crystal & space group & case & functional & remark & result & observed \\
\hline
Ga$_{3}$Al$_{4}$ & Immm & - & DFT-r2SCAN & - & absorption of a small sphere in water (400 to 700 nm) 1.8 μm²/μm³; absorption of a small sphere in water (700 to 1350 nm) 0.69 μm²/μm³ & - \\
Cs2InV2F7 & I4/mmm & - & DFT-HSE06 & - & sizes of the largest moments within atomic spheres (V) 2.27 μB & - \\
RuSbP & Pmn21 & - & r2SCAN with spin–orbit coupling & The undoped crystal's own electrons and holes change the coefficient by 10 μV/K or more up to 10¹⁸ per cm³ at 300 K, up to 10²⁰ at 600 K and up to 10²⁰ at 900 K, and the second set's often at heavier doping and lower temperature too. Those values hang on the gap, and on giving electrons and holes the same relaxation time. r2SCAN usually makes a gap too narrow. HSE06 gives these bands a gap of 0.61 eV & undoped Seebeck coefficient (a, 300 K) -108 μV/K; undoped Seebeck coefficient (a, 600 K) -93 μV/K; undoped Seebeck coefficient (a, 900 K) -76 μV/K; undoped Seebeck coefficient (b, 300 K) -167 μV/K; undoped Seebeck coefficient (b, 600 K) -91 μV/K; undoped Seebeck coefficient (b, 900 K) -52 μV/K & - \\
orthorhombic lutetium molybdate & - & niobium at the molybdenum position (NbMo), Wyckoff position 8d at (0.14, 0.39, 0.38) & r2SCAN with HSE06 band edges & - & transition level above valence band (+2/+1) 1.13 eV; transition level below conduction band (+2/+1) 4.35 eV; transition level above valence band (0/-1) 2.03 eV; transition level below conduction band (0/-1) 3.46 eV & - \\
TaCo$_{2}$B$_{4}$ & Immm & - & DFT-r2SCAN & - & mean phonon frequency (Ta) 184 cm-1; mean phonon frequency (Co) 243 cm-1; mean phonon frequency (B) 613 cm-1 & - \\
BaMgIn & P4/nmm & - & DFT-r2SCAN & - & reflectance (450 nm) 46 %; reflectance (550 nm) 54 %; reflectance (633 nm) 51 %; reflectance (650 nm) 51 % & - \\
CaAu$_{3}$Ge$_{2}$ & C2/m & - & DFT-r2SCAN & - & colour CIELAB (L*) 82; colour CIELAB (a*) 0.00; colour CIELAB (b*) 3; colour CIELAB (C*) 3 & - \\
TiWAl & Fmm2 & - & MACE-MPA-0 (machine-learned potential) & - & bulk modulus 160 GPa & - \\
KBaZrNbO6 & F-43m & - & DFT-r2SCAN & - & bulk modulus 172 GPa & - \\
LiCaO(1 1 1) surface & P4/nmm & - & DFT-r2SCAN & - & work function 2.42 eV & - \\
perovskite gadolinium scandate & - & +1% uniaxial deformation along [100] & DFT-HSE06 & without LO-TO splitting & highest zone-center phonon 663 cm⁻¹ & unstrained GdScO3 (Pnma): highest zone-centre phonon 669 cm⁻¹ (single crystal, polarized Raman scattering at room temperature) \\
O3-sodium ferrite & - & - & r2SCAN+U & - & formation energy -1.80 eV per atom & formation enthalpy -698 kJ/mol (trigonal, 298 K) \\
Ca$_{4}$YbO(BO$_{3}$)$_{3}$ & Cm & - & DFT-r2SCAN & - & energy above hull 9 meV/atom; cohesive energy 6.36 eV/atom; density 3.97 g/cm³; formation energy with spin-orbit coupling -3.178 eV/atom & - \\
WAg$_{3}$ & Pmmm & - & DFT-PBEsol & without LO-TO splitting & highest zone-center phonon 186 cm⁻¹ & - \\
MgH$_{4}$C$_{4}$O$_{6}$ & C2/c & - & DFT-r2SCAN & - & strongest infrared line 3220 cm-1; strongest infrared line's intensity 3993 km/mol; total infrared intensity 9516 km/mol; highest polar longitudinal frequency 3311 cm-1 & - \\
MgTiNi2Sb2 & I-42d & - & DFT-r2SCAN & - & electron mass (in the ab plane) 0.75 m_e; electron mass (along c) 8.3 m_e & - \\